Computed values

Q: What does r2SCAN+U give for Ce3VO6 in R-3?
A: The magnetic polarization J is 0.39 T and the spin polarization at the Fermi level is 100 %.

Q: What does r2SCAN give for intermetallic Pt₇InSn₂Bi₂ in #139?
A: The partial DOS of Pt 5d states at E_F per eV and Pt atom is 0.38, the partial DOS of In 5s states at E_F per eV and In atom is 0.21, the partial DOS of In 5p states at E_F per eV and In atom is 0.20, the partial DOS of Sn 5s states at E_F per eV and Sn atom is 0.062, the partial DOS of Sn 5p states at E_F per eV and Sn atom is 0.46 and the partial DOS of Bi 6s states at E_F per eV and Bi atom is 0.053.

Measurements on Au on CdTe find a Schottky barrier for electrons of 0.74 eV (film, n-type, (100) epitaxial layer, ideality factor 1.0-1.1, I-V) and a Schottky barrier for holes of 0.6 eV (single crystal, (100) face, as-deposited electroless contact, HNO3-HBr-tartaric acid etch and washing, photoemission current spectra).
Task: estimate the r2SCAN with HSE06 band edges result for Au on a CdTe (001) substrate (remark: this method failed a lab check: a barrier's change between two contacts on one III–V crystal; this method failed a lab check: a barrier's change between two nitrides or other such compounds on Si or Ge).
Answer: E_c − E_F at the interface 0.43 eV and E_F − E_v at the interface 0.82 eV

Q: What does r2SCAN give for gold indium chromium sulfide (AuInCr₄S₈) in #216?
A: The maximum local spin moment is 2.915 μB.

Task: estimate the r2SCAN+rVV10 result for Fe3Zn3As4 in Pmmn.
Answer: maximum local magnetic moment 2.91 μB, magnetic polarization J 0.00 T and lowest energy among non-FM spin configurations, referenced to FM -238 meV per magnetic atom

Q: What does r2SCAN give for La2Ni4AgSn3 in P-4m2?
A: The imaginary part of the interband dielectric function at 0.5 eV is 62, the imaginary part of the interband dielectric function at 0.75 eV is 30, the imaginary part of the interband dielectric function at 1 eV is 22, the imaginary part of the interband dielectric function at 1.25 eV is 19, the imaginary part of the interband dielectric function at 1.5 eV is 19 and the imaginary part of the interband dielectric function at 2 eV is 14.

Q: What does r2SCAN+U give for calcium yttrium manganese oxide (CaYMn₂O₆) in #31?
A: The elastic tensor component C11 is 281 GPa, the elastic tensor component C12 is 144 GPa, the elastic tensor component C13 is 151 GPa, the elastic tensor component C22 is 273 GPa, the elastic tensor component C23 is 127 GPa and the elastic tensor component C33 is 290 GPa.

Task: estimate the r2SCAN result for CaIn2Si2O8 in P21/c.
Answer: bulk elastic modulus 81 GPa

Q: What does r2SCAN+rVV10 give for cesium yttrium protactinium selenide (Cs₂Y₂PaSe₆) in #12 (at a temperature of 300 K)?
A: The cubic-to-harmonic force ratio in percent at classical thermal displacements is 20, the Γ_4ph as a percentage of Γ_total for heat-carrying phonons is 8 and the tunnelling contribution as a percentage of thermal conductivity is 7.

Task: estimate the HSE06 with spin–orbit coupling result for electron transport in InSb₂S₄F in #12.
Answer: thermoelectric power (TEP) at 900 K with doping of 1e+18 per cubic centimetre -578 μV/K, thermoelectric power (TEP) at 900 K with doping of 1e+19 per cubic centimetre -382 μV/K, thermoelectric power (TEP) at 900 K with doping of 1e+20 per cubic centimetre -198 μV/K and thermoelectric power (TEP) at 900 K with doping of 1e+21 per cubic centimetre -77 μV/K

Q: What does HSE06+D3 give for iron tin selenide (FeSnSe₃) in #21?
A: The calculated VBM–CBM gap is 1.93 eV.

Q: What does PBEsol give for tantalum vanadium carbide (Ta₂V₂C₃) in #160?
A: The E_f is -0.54 eV/atom.

Q: What does PBEsol give for a lead-for-gallium substitution (Pb_Ga) (site 3 of 6) in AlGa₆P₃As₄ in #8 (1 in every 18 substituted)?
A: The calculated largest E_g near the Fermi energy is 0.598 eV and the calculated highest occupied to lowest unoccupied eigenvalue gap is 0.000 eV.

In experiments on NiWO4 (P2/c), the Curie-Weiss temperature is -106 K (along a, by magnetic susceptibility, on a single crystal).
Task: estimate the r2SCAN+U result for NiWO4 in C2/m.
Answer: Curie temperature T_C 8.4 K, MFA critical temperature T_c 16 K, Weiss temperature θ_W 16 K, magnon bandwidth 7.9 meV, spin-wave stiffness 7.6 meV Å² and exchange stiffness constant A_ex 0.08 pJ/m

Q: What does r2SCAN+U+rVV10 give for Li2MnSnBr6 in R3?
A: The separation of the two highest valence bands in the VBM spin channel is 0.11 eV.

Q: What does r2SCAN give for intermetallic YPd₂Al in #194?
A: The elastic stiffness coefficient c33 is 153.7 GPa, the elastic stiffness coefficient c44 is 38.80 GPa, the Poisson's ratio (Hill) is 0.343, the longitudinal acoustic velocity (polycrystalline average) is 4.750 km s⁻¹, the polycrystalline shear wave velocity is 2.324 km s⁻¹ and the θ_D from the mean sound velocity is 292.7 K.

Task: estimate the r2SCAN with HSE06 band edges result for interstitial oxygen (Oᵢ) in orthorhombic aluminum molybdate.
Answer: trap level E_t − E_v (0/+) 1.20 eV, trap depth E_c − E_t (0/+) 4.08 eV, trap level E_t − E_v (-/0) 3.26 eV, trap depth E_c − E_t (-/0) 2.02 eV, trap level E_t − E_v (2-/-) 3.48 eV and trap depth E_c − E_t (2-/-) 1.80 eV

Task: estimate the HSE06 result for hydrogen in an interstitial position (Hᵢ) in indium gallium oxide (InGa₃O₆) in #2.
Answer: trap level E_t − E_v (0/+) 3.73 eV and trap depth E_c − E_t (0/+) 0.03 eV

Task: estimate the r2SCAN+rVV10 result for strontium lanthanum plutonium telluride (Sr₃La₂PuTe₆) in #12.
Answer: net magnetization 0.00 μB/atom

Task: estimate the r2SCAN result for Y5ScAl4 in P4/mmm.
Answer: Y–Al nearest-neighbor distance 3.11 angstrom and Y–Sc nearest-neighbor distance 3.42 angstrom

Task: estimate the HSE06 result for HgU2I6 in P-31m.
Answer: calculated VBM–CBM gap 2.34 eV

Q: What does r2SCAN+U give for KLiNpBr6 in P-31c?
A: The V_zz at the K nucleus is -0.50 ×10²¹ V/m², the K-site field-gradient asymmetry parameter is 0.00, the abs(C_Q) for K is 0.723 MHz, the highest zero-field quadrupole resonance frequency of the K nuclei is 0.361 MHz, the V_zz at the Li nucleus is 0.00 ×10²¹ V/m² and the V_zz at the Br nucleus is 10.8 ×10²¹ V/m².

Task: estimate the r2SCAN result for intermetallic SrMg₂PtSn in #107.
Answer: real permittivity ε′ at 633 nm -5.4 and absorptive part ε_2 of the complex permittivity for 633 nm light 14

Q: What does r2SCAN shifted to the HSE06 gap give for SrBiBF₁₀ in #14?
A: The static index of refraction (electronic only) is 1.46, the high-frequency dielectric constant is 2.12, the refractive index at a wavelength of 589 nm is 1.47, the double refraction at long wavelengths is 0.016, the refractive-index anisotropy at 589 nm is 0.017 and the reciprocal dispersive power is 51.

Task: estimate the MS0 result for intermetallic DyHg in #221.
Answer: calculated VBM–CBM gap 0.00 eV

Task: estimate the r2SCAN+U result for rubidium plutonium bromide (RbPuBr₃) in #62.
Answer: net magnetization 1.20 μB/atom

Task: estimate the r2SCAN result for barium polonide in #225.
Answer: lattice thermal conductivity along the most conductive direction at 300 K (BTE, r2SCAN) 5.60 W/(m K) and increase in κ_L from natural abundance to isotopically pure at 300 K in r2SCAN 0.16 %

Q: What does r2SCAN give for TaSrSbO₆ in #163?
A: The bulk modulus is 87.3 GPa.

Q: What does r2SCAN give for lanthanum bismuth oxide (LaBiO₄) in #14 (at a temperature of 300 K)?
A: The lattice thermal conductivity is 3.9 W/(m K), the lattice thermal conductivity κ_l in the absence of isotopic disorder is 3.9 W/(m K), the lattice thermal conductivity including grain-boundary scattering (100 nm grains) is 2.7 W/(m K), the lattice thermal diffusivity is 1.7 mm²/s, the C_V per unit volume is 2.28 MJ/(m³ K) and the specific-heat-weighted anharmonic phonon linewidth in percent of frequency is 2.3.

Task: estimate the r2SCAN result for nickel iridium aluminum silicide (Ni₅Ir₂Al₅Si₃) in #160.
Answer: bulk elastic modulus 197 GPa

Q: What does HSE06 give for ruthenium arsenide (Ru₂As₃) in #12?
A: The calculated VBM–CBM gap is 0.00 eV.

Q: What does r2SCAN give for intermetallic Ni₂GaAl₄ in #166?
A: The Ni–Ga nearest-neighbor distance is 2.35 angstrom and the Ni–Al nearest-neighbor distance is 2.39 angstrom.